{"formula": "Hf3S4Se2", "sg": "P3m1", "xc": "LDA", "remark": "doubtful: it includes the strain energy of another functional's geometry", "formation energy from the elements [eV/atom]": -1.6}
{"formula": "CaYRu2Si2", "sg": "#99", "xc": "r²SCAN", "formation energy from the elements [eV/atom]": -0.8}
{"formula": "β-GeS2", "sg": "#14", "xc": "PBE", "remark": "it relaxed far from the starting structure", "formation energy from the elements [eV/atom]": -0.3, "observed": "formation enthalpy -125 kJ/mol, or -0.431 eV per atom (at 298 K, by fluorine bomb calorimetry)"}
{"formula": "La3Al5O12 garnet", "xc": "r²SCAN", "formation energy from the elements [eV/atom]": -3.5}
{"formula": "Na2SO3", "sg": "#147", "xc": "PET-MAD (a learned potential that was trained on r2SCAN), at its own relaxed structure and not DFT's", "formation energy from the elements [eV/atom]": -1.8, "observed": "formation enthalpy -1.883 eV/atom (hexagonal)"}
{"formula": "Ti8MoWRh6", "sg": "#139", "xc": "r²SCAN", "formation energy from the elements [eV/atom]": -0.7}
{"formula": "cubic BAs", "xc": "PBEsol", "formation energy from the elements [eV/atom]": 0.0}
{"formula": "BaZnOS", "sg": "Cmcm", "xc": "r2SCAN+D4", "formation energy from the elements [eV/atom]": -2.1}